Simulation summary

We ran hybrid DFT (HSE06) on the (001) chalcopyrite cadmium silicon arsenide surface (I-42d) (top layer half a layer of As, then CdSi, from the bulk band edges) and found that its E<sub>vac</sub> − E<sub>VBM</sub> is 5.5 eV.

We ran DFT (r2SCAN) on YAlTeO<sub>6</sub> (P-31c) and found that its incompressibility is 166 GPa.

We ran DFT-PBEsol on CuAg (I41/amd) and found that its electrical resistivity at 300 K is 2 μΩ-cm.

We ran DFT (r2SCAN) on La<sub>2</sub>MgPt<sub>3</sub>Si<sub>4</sub> (P-4m2) and found that its avg. Im ε<sub>inter</sub> for λ from 800 to 2500 nm is 22.

We ran r2SCAN+U on AgPdCrO4 (Imma) and found that its E above hull is 46 meV atom⁻¹ and its density is 6.60 g/cm³.

When RbMgMoCl<sub>6</sub> (P312) is calculated with hybrid DFT (HSE06), the calculated band-gap energy is 3.7 eV.

When alpha-cerium sesquisulfide is calculated with DFT (r2SCAN), the NN Ce–S separation is 2.84 Å.

When SrIrSi (P213) is calculated with DFT (r2SCAN), the wavelength of the reflectance dip is 530 nm and the reflectivity at the bottom of the spectral dip is 48 %.

When holes in ZnZrF6 (Fm-3m) is calculated with HSE06 + SOC, the maximum PF/τ at 300 K is 59 ×10¹⁰ W/(m K² s), the maximum PF/τ at 600 K is 93 ×10¹⁰ W/(m K² s) and the maximum PF/τ at 900 K is 110 ×10¹⁰ W/(m K² s).

We ran diffusion Monte Carlo on cohesion (with LDA's fixed nodes) on Mg2Zr5O12 (P-1) and found that its E<sub>coh</sub> (DMC) is 7.01 eV per atom.

When V<sub>2</sub>Pd<sub>3</sub>Au<sub>2</sub> (P-1) is calculated with DFT (r2SCAN), the density of states at the Fermi level is 0.71 per eV per atom.

We ran r2SCAN with HSE06 band edges on interstitial S (S<sub>i</sub>) in ordered Mg<sub>0.75</sub>Hg<sub>0.25</sub>S (Pmn2<sub>1</sub>) (optimal growth conditions for forming the defect) (remark: further charges may be stable) and found that its formation energy at the VBM for charge state +4 is -0.44 eV, its formation energy at the VBM for charge state +3 is -0.09 eV, its formation energy at the VBM for charge state +2 is -0.37 eV, its formation energy at the VBM for charge state +1 is 0.48 eV, its formation energy at the VBM for charge state 0 is 1.29 eV and its formation energy at the VBM for charge state -1 is 4.61 eV.

When ZnFe<sub>2</sub>V<sub>3</sub>O<sub>11</sub> (P-1) is calculated with r2SCAN+U, the shear modulus of elasticity is 38.7 GPa, the Young's modulus (Y) is 103 GPa, the ν is 0.33, the density is 4.03 g/cm³, the hydrostatic bulk modulus is 93.0 GPa and the universal elastic anisotropy index is 0.96.

When Pt<sub>3</sub>Zn<sub>5</sub> (Cmmm) is calculated with DFT (r2SCAN), the plasma frequency ω<sub>p</sub> is 5.76 eV, the rms Fermi velocity ⟨v_F²⟩^(1/2) is 9.17 ×10⁵ m/s, the figure of merit ρ<sub>0λ</sub> is 14.4 ×10⁻¹⁶ Ω m², the minimum plasma frequency is 4.86 eV, the largest intraband plasma frequency is 6.58 eV and the resistivity × MFP along the best axis is 11.2 ×10⁻¹⁶ Ω m².

When the Sn–Zn complex (Sn<sub>Ga</sub>–Zn<sub>Ga</sub>) in cubic gallium arsenide is calculated with hybrid DFT (HSE06), the complex binding energy (Fermi energy at the valence band edge, energy cost of separating the pair) is 0.29 eV, the complex binding energy (Fermi energy at mid-gap, energy cost of separating the pair) is 0.29 eV, the complex binding energy (Fermi energy at the conduction band edge, energy cost of separating the pair) is 0.29 eV and the complex binding energy (neutral defects, energy cost of separating the pair) is 1.64 eV.

We ran DFT (r2SCAN) on HfZr<sub>2</sub>Rh (P4/mmm) and found that its average net Bader charge per Hf atom is -0.24 e, its average net Bader charge per Zr atom is 0.96 e and its average net Bader charge per Rh atom is -1.68 e.

We ran DFT (r2SCAN) on YScO<sub>2</sub>Te (P2<sub>1</sub>/m) (T/K = 600) and found that its lattice thermal conductivity κ<sub>L</sub> of an individual 100 nm crystallite along the a axis is 1.6 W/m·K, its lattice thermal conductivity along the b axis within a single 100 nm grain is 3.6 W/m·K and its lattice thermal conductivity along the c axis within a single 100 nm grain is 2.5 W/m·K.

When Y3Pt2Si4 (C2/m) is calculated with DFT (r2SCAN), the absorption cross section per unit volume of a small sphere in water from 400 to 700 nm is 19 μm²/μm³ and the absorption cross section per unit volume of a small sphere in water from 700 to 1350 nm is 6.8 μm²/μm³.

When Y<sub>3</sub>Sc<sub>3</sub>CuTe<sub>2</sub> (P-62m) is calculated with DFT (r2SCAN), the ε<sub>1</sub> at 633 nm is 1.2 and the imaginary part of the relative permittivity at 633 nm is 14.

When Pb<sub>2</sub>ThCl<sub>8</sub> (Cm) is calculated with DFT (r2SCAN), the r2SCAN band gap without spin-orbit coupling is 3.65 eV.

We ran DFT (r2SCAN) on HfTiSnO6 (P42nm) (at 600 K) and found that its phonon thermal conductivity (κ<sub>ph</sub>) is 4.1 W/m·K, its lattice thermal conductivity without isotope scattering is 4.1 W/m·K, its lattice thermal conductivity κ<sub>L</sub> for 100 nm grains is 3.3 W/m·K, its lattice contribution to the thermal diffusivity is 1.3 mm²/s, its volumetric heat capacity at constant volume is 3.27 MJ/(m³ K) and its anharmonic linewidth/frequency (heat-capacity-weighted, %) is 5.2.

When ZnAg (P-3m1) is calculated with PET-OMat-S (machine-learned potential), the E<sub>f</sub> is 0.0 eV per atom. Measurements on ZnAg (Pm-3m) find a formation enthalpy of -13 kJ/mol, or -0.068 eV/atom.

We ran r2SCAN+rVV10 with HSE06 band edges on Cmc21 SrBi2Ta2O9(100) on I4mm BaSrTi2O6(110) [perovskite (100)] and found that its valence band offset ΔE<sub>v</sub> (positive if lower in BaSrTi<sub>2</sub>O<sub>6</sub>) is -0.07 eV and its conduction band offset ΔE<sub>c</sub> (positive if lower in BaSrTi<sub>2</sub>O<sub>6</sub>) is 0.36 eV.

We ran DFT (r2SCAN) on Sr2LuReO6 (P21/c) and found that its E above hull is 4 meV atom⁻¹, its atomization energy per atom is 6.17 eV per atom, its density is 7.77 g/cm³ and its ΔE<sub>f</sub> with SOC is -2.911 eV per atom.

We ran DFT (r2SCAN) on PtZn2 (Cmcm) and found that its E<sub>f</sub> is -0.5 eV per atom.

When C<sub>17</sub>H<sub>14</sub>O<sub>3</sub>S (P-1) is calculated with r2SCAN+rVV10, the NN C–H separation is 1.08 Å, the closest C–C contact distance is 1.37 Å, the NN C–O separation is 1.40 Å and the NN O–S separation is 1.43 Å.

We ran DFT (r2SCAN) on Mg3CoPd2Sn3 (P-62m) and found that its shear modulus of elasticity is 40.2 GPa, its Young's modulus (Y) is 105 GPa, its ν is 0.31, its density is 7.17 g/cm³, its hydrostatic bulk modulus is 89.2 GPa and its universal elastic anisotropy index is 0.23.

We ran r2SCAN+rVV10 on TlCuPu<sub>2</sub>Se<sub>4</sub> (Cmcm) and found that its E above hull is 3 meV atom⁻¹, its atomization energy per atom is 4.43 eV per atom, its density is 8.41 g/cm³ and its ΔE<sub>f</sub> with SOC is -1.279 eV per atom.

When aluminum monotelluride (R-3m) is calculated with r2SCAN+rVV10, the average net Bader charge per Te atom is -1.34 e.

We ran r2SCAN+rVV10 on AgBiAuTe<sub>3</sub> (P2<sub>1</sub>/m) and found that its E<sub>f</sub> is -0.1 eV per atom.

When ordered In<sub>0.5</sub>Ga<sub>1.5</sub>Al<sub>2</sub>NSb<sub>3</sub> (Cm) is calculated with DFT-PBEsol, the calculated band-gap energy is 0.0 eV.

We ran DFT (r2SCAN) on ZnSbAsO6 (P42nm) and found that its atomic volume is 10 Å^3/atom.